Simulation summary

According to r²SCAN+rVV10, LiNO₂·H₂O [P2₁/c] has an atomic volume of 9.8 Å3/atom. In the lab, it shows a volume of 10.53 Å³/atom (diffraction).